First-principles data

| compound | symmetry | case | functional | net magnetic moment μ [Bohr magnetons per atom] | observed |
|---|---|---|---|---|---|
| tetragonal MoFeCa2O6 | I4/m | lattice fixed to that of Sr2FeMoO6 | WC | 0.40 | MoFeCa2O6 (P21/c): net moment = 0.36 μB/atom (give or take 0.1, with Fe on 4% of the Mo sites, at 5 K, by SQUID magnetometry, on a polycrystal) |